{"compound": "monoclinic MnGaPaO5", "space_group": "C2/c", "method": "hybrid DFT (HSE06)", "calculated least direct gap [eV]": 3.63, "calculated band gap with spin-orbit coupling [eV]": 3.38}
{"compound": "orthorhombic ordered Mg0.5Hg0.5Se", "space_group": "Pmn2_1", "method": "HSEsol", "calculated least direct gap [eV]": 1.29, "calculated band gap with spin-orbit coupling [eV]": 1.23, "density [g/cm³]": 5.87, "energy above competing phases [meV/atom]": 22}
{"compound": "monoclinic Ca(O2)Br", "space_group": "C2/m", "method": "DFT (r2SCAN)", "calculated least direct gap [eV]": 0.71}
{"compound": "trigonal Ba3YFe2O9", "space_group": "P3m1", "method": "hybrid DFT (HSE06)", "calculated least direct gap [eV]": 1.38}
{"compound": "orthorhombic Pb2ZrO6", "space_group": "Pbcn", "method": "hybrid DFT (HSE06)", "calculated least direct gap [eV]": 2.32, "density [g/cm³]": 8.45, "energy above competing phases [meV/atom]": 28}
{"compound": "monoclinic FrTa(AsO4)2", "space_group": "C2/m", "method": "DFT (r2SCAN)", "calculated least direct gap [eV]": 3.73, "calculated band gap with spin-orbit coupling [eV]": 3.67, "calculated least direct gap with spin-orbit coupling [eV]": 3.67}
{"compound": "Ge2SeS", "space_group": "P21/m", "method": "hybrid DFT (HSE06)", "calculated least direct gap [eV]": 1.57, "measured": "Ge2SeS (alloy, Pnma): smallest direct gap = 1.38 eV (polarised absorption and photoreflectance)"}
{"compound": "monoclinic nickel(III) sulfate", "space_group": "C2/c", "method": "hybrid DFT (HSE06)", "calculated least direct gap [eV]": 0.35}
{"compound": "monoclinic arsenic(III) sulfide", "space_group": "P2_1", "method": "hybrid DFT (HSE06)", "calculated least direct gap [eV]": 2.56, "calculated band gap with spin-orbit coupling [eV]": 2.55, "measured": "As2S3 (monoclinic, P21/c): band gap = 2.5 eV; As2S3 (phase not stated): smallest direct gap = 2.9 eV (single crystal, optical absorption and reflectivity)"}
{"compound": "monoclinic TlCeP2S6", "space_group": "P2_1/c", "method": "hybrid DFT (HSE06)", "calculated least direct gap [eV]": 3.57}
{"compound": "Rb3PmSm2S6", "space_group": "C2/m", "method": "r2SCAN+rVV10", "remark": "4f levels left out", "calculated least direct gap [eV]": 2.85}
{"compound": "K2Zn3SnP4", "space_group": "Cm", "method": "hybrid DFT (HSE06)", "calculated least direct gap [eV]": 0.83, "density [g/cm³]": 3.69, "energy above competing phases [meV/atom]": 1}
{"compound": "ZnGe2Cl6", "space_group": "C2/c", "method": "hybrid DFT (HSE06)", "calculated least direct gap [eV]": 4.00, "calculated band gap with spin-orbit coupling [eV]": 3.95}
{"compound": "C4H4BaO6", "space_group": "P212121", "method": "hybrid DFT (HSE06)", "calculated least direct gap [eV]": 6.42, "calculated band gap with spin-orbit coupling [eV]": 6.41}
{"compound": "orthorhombic GdBiCr2O8", "space_group": "Imm2", "method": "hybrid DFT (HSE06)", "calculated least direct gap [eV]": 1.92, "calculated band gap with spin-orbit coupling [eV]": 1.88}
{"compound": "monoclinic copper(I) dichromate", "space_group": "C2/c", "method": "hybrid DFT (HSE06)", "calculated least direct gap [eV]": 1.53}
{"compound": "monoclinic ordered GeTe0.5Se0.5", "space_group": "Pm", "method": "hybrid DFT (HSE06)", "calculated least direct gap [eV]": 0.22, "calculated band gap with spin-orbit coupling [eV]": 0.10}
{"compound": "breyite (calcium metasilicate)", "space_group": "P-1", "method": "GW (G₀W₀@r2SCAN)", "calculated least direct gap [eV]": 7.98, "quasiparticle weight at valence top": 0.80, "quasiparticle weight at conduction bottom": 0.87}
{"compound": "triclinic C11H18N4O5SZn", "space_group": "P-1", "method": "hybrid DFT (HSE06)", "calculated least direct gap [eV]": 5.42, "calculated band gap with spin-orbit coupling [eV]": 5.42}
{"compound": "monoclinic KVO2F2", "space_group": "P2_1/m", "method": "hybrid DFT (HSE06)", "calculated least direct gap [eV]": 3.88, "calculated band gap with spin-orbit coupling [eV]": 3.54}
{"compound": "monoclinic CaSbF5", "space_group": "P2_1/c", "method": "hybrid DFT (HSE06)", "calculated least direct gap [eV]": 5.82, "calculated band gap with spin-orbit coupling [eV]": 5.74, "calculated least direct gap with spin-orbit coupling [eV]": 5.77}
{"compound": "triclinic ScPSe2S2", "space_group": "P-1", "method": "r2SCAN+rVV10", "calculated least direct gap [eV]": 1.64}
{"compound": "zinc blende manganese(II) telluride", "method": "HSE06+D3", "calculated least direct gap [eV]": 2.77, "calculated band gap with spin-orbit coupling [eV]": 2.62, "density [g/cm³]": 4.97, "measured": "MnTe (hexagonal, P63/mmc): density = 6 g/cm³ (298 K); MnTe (zincblende, F-43m): band gap = 3.2 eV (film, metastable, MBE-grown), band gap = 3.2 eV (film)"}
{"compound": "orthorhombic BaTa6O16", "space_group": "Amm2", "method": "r2SCANh", "calculated least direct gap [eV]": 4.33, "calculated band gap with spin-orbit coupling [eV]": 3.56, "density [g/cm³]": 8.19, "energy above competing phases [meV/atom]": 6}
{"compound": "orthorhombic ZrGeTeSe3", "space_group": "Cmc2_1", "method": "hybrid DFT (HSE06)", "calculated least direct gap [eV]": 1.02, "calculated band gap with spin-orbit coupling [eV]": 0.81, "calculated least direct gap with spin-orbit coupling [eV]": 0.92}
{"compound": "tetragonal Rb2SnBrCl5", "space_group": "I4mm", "method": "hybrid DFT (HSE06)", "calculated least direct gap [eV]": 3.30, "calculated band gap with spin-orbit coupling [eV]": 3.19, "calculated least direct gap with spin-orbit coupling [eV]": 3.19}
{"compound": "Cs2Bi2PaS6", "space_group": "C2/m", "method": "hybrid DFT (HSE06)", "calculated least direct gap [eV]": 2.10}
{"compound": "Ba2SrWO6", "space_group": "C2/m", "method": "GW (G₀W₀@r2SCAN)", "calculated least direct gap [eV]": 4.92, "quasiparticle weight at valence top": 0.75, "quasiparticle weight at conduction bottom": 0.81, "calculated band gap with spin-orbit coupling [eV]": 4.78, "calculated least direct gap with spin-orbit coupling [eV]": 4.90}
{"compound": "orthorhombic Cd2(SeO3)F2", "space_group": "Pnma", "method": "hybrid DFT (HSE06)", "calculated least direct gap [eV]": 5.03, "calculated band gap with spin-orbit coupling [eV]": 5.03}
{"compound": "rhombohedral CsMnICl2", "space_group": "R-3m", "method": "hybrid DFT (HSE06)", "calculated least direct gap [eV]": 4.06, "calculated band gap with spin-orbit coupling [eV]": 3.77}
{"compound": "triclinic C16H20CoN14S2", "space_group": "P-1", "method": "hybrid DFT (HSE06)", "calculated least direct gap [eV]": 3.87}
{"compound": "orthorhombic RuPO4", "space_group": "Cmcm", "method": "hybrid DFT (HSE06)", "calculated least direct gap [eV]": 2.43}